C4H6Ag2F6O7S2 (P-1)
functional: r2SCAN+rVV10
elastic tensor component C11: 25.6 GPa
elastic tensor component C12: 17.4 GPa
elastic tensor component C13: 10.9 GPa
elastic tensor component C22: 29.0 GPa
elastic tensor component C23: 10.3 GPa
elastic tensor component C33: 32.5 GPa

MoZrTi2Te8 (P2/m), atomically thin sheet, 2L
functional: HSE06
remark: not the ground state; doubtful
electron spin polarization in an energy window around EF: 53.08 %

LuCuO2 (R-3m), holes
functional: r2SCAN with spin–orbit coupling
thermopower at 600 K for a doping level of 1e+18 cm⁻³: 848 μV K⁻¹
thermopower at 600 K for a doping level of 1e+19 cm⁻³: 650 μV K⁻¹
thermopower at 600 K for a doping level of 1e+20 cm⁻³: 451 μV K⁻¹
thermopower at 600 K for a doping level of 1e+21 cm⁻³: 253 μV K⁻¹

IrRhMg2O6 (R3)
functional: r²SCAN
maximum local magnetic moment: 0.67 μB
magnetization: 0.23 T
magnitude of the spin polarization at the Fermi level: 100 %
energy by which FM order is favored over the best competing order: 39 meV per magnetic atom

ordered Y3Al0.5Ga0.5N (Fm-3m), +2.25% shear deformation between [110] and [001]
functional: PET-OMat-S (machine-learned potential)
lowest optical phonon frequency at Γ (imaginary shown as negative): 46.82 cm-1

AlIrPa (P-62m)
functional: r²SCAN
DOS at EF: 0.49 per eV per atom

Rb2Nd(NO3)5·4H2O (Cc)
functional: r²SCAN
energy offset between the first and second valence bands: 0.00 eV

AlScSr2S5 (Cmc2_1)
functional: r2SCAN shifted to the HSE06 gap
n∞: 2.25
clamped-ion dielectric permittivity ε(∞): 5.06
refractive index at 589 nm: 2.35
optical birefringence (λ → ∞): 0.040
double refraction for 589 nm light: 0.051
Abbe's number: 17

L10 AuCu (P4/mmm)
functional: MACE-MPA-0 (machine-learned potential)
volume: 15.1 Å³/atom
experiment: volume 14.39 Å³/atom (diffraction)

neodymium disilicate (C2/m)
functional: HSE06
remark: 4f levels left out
theoretical band gap Eg: 6.22 eV

Sn7Be8TiAs12P4 (P1), (032)-oriented surface
functional: r²SCAN
remark: may be polar
surface energy: 0.91 J/m²

MnK2GeTe4 (I-42m)
functional: r2SCAN+rVV10
per-atom electron population of the occupied K(3p) states: 6.0
potassium 3p band centre (filled states only, valence band top at zero): -13.91 eV
per-atom electron population of the occupied Mn(3d) states: 5.4
manganese 3d band centre (filled states only, valence band top at zero): -2.85 eV
per-atom electron population of the occupied Ge(4s) states: 1.4
germanium 4s band centre (filled states only, valence band top at zero): -8.92 eV